Simulation summary

[DFT-r2SCAN] AlB7P6As2 (P3m1, #156): formation energy = -0.28 eV per atom
[r²SCAN+D4] Heusler Cu2NiSn: formation energy = 0.06 eV per atom; vs measured: Cu2NiSn (alloy, Fm-3m): formation enthalpy -56.39 kJ/mol (298 K, tin solution drop calorimetry)
[DFT-r2SCAN] LiNiZn3 (Cmcm, #63): formation energy = -0.20 eV per atom
[DFT-r2SCAN] Ba8IrPt2 (C2/m, #12): formation energy = -0.44 eV per atom
[DFT-r2SCAN] Ni4IrGa5 (P4/mmm, #123): formation energy = -0.37 eV per atom
[DFT-HSE06] Cs2O8IBr (I-4m2): formation energy = -0.49 eV per atom
[DFT-r2SCAN] Ru2TaGe (I4/mmm): formation energy = -0.40 eV per atom
[vdW-DF3-opt2] Au2CuSn3 (P6322, #182) (remark: doubtful: it includes the strain energy of another functional's geometry): formation energy = -0.12 eV per atom
[MACE-MPA-0 (machine-learned potential)] NiAgCu3 (Cm, #8): formation energy = 0.10 eV per atom
[DFT-r2SCAN] KSr(CO3)2 (C2/c, #15): formation energy = -1.96 eV per atom
[r²SCAN+rVV10] AgBi2SbO6 (P21/m, #11): formation energy = -1.29 eV per atom
[DFT-r2SCAN] Mg17IrZn11 (Cm, #8): formation energy = -0.12 eV per atom
[DFT-r2SCAN] MgZnSi2As4 (Pc): formation energy = -0.34 eV per atom
[r²SCAN+rVV10] BaZnCl4 (Pbcn, #60): formation energy = -2.23 eV per atom
[DFT-r2SCAN] LaMgPt2Al2 (P-3m1, #164): formation energy = -1.03 eV per atom
[r²SCAN+U] Rb2Cr3MoF12 (C2/m, #12): formation energy = -2.90 eV per atom
[DFT-HSE06] Zr2GaC MAX phase: formation energy = -0.88 eV per atom
[DFT-PBEsol] Zr4Cu (I4/mmm, #139): formation energy = -0.08 eV per atom
[DFT (LDA)] TiMo2Si2C5 (P3m1, #156): formation energy = 0.12 eV per atom
[BLYP] chromium(III) sulphate (Cr2(SO4)3) (R-3, #148): formation energy = -1.44 eV per atom; vs measured: formation enthalpy -695.7 kcal/mol, or -1.775 eV/atom (298 K)
[DFT-r2SCAN] CuMgF4 (I4/mcm): formation energy = -2.76 eV per atom
[r²SCAN+rVV10] Rb3CePm2S6 (C2/m, #12): formation energy = -2.14 eV per atom
[r²SCAN+rVV10] InCmBr6 (C2, #5): formation energy = -1.49 eV per atom
[DFT-PBEsol] NaInSe2 (R3m, #160): formation energy = -0.78 eV per atom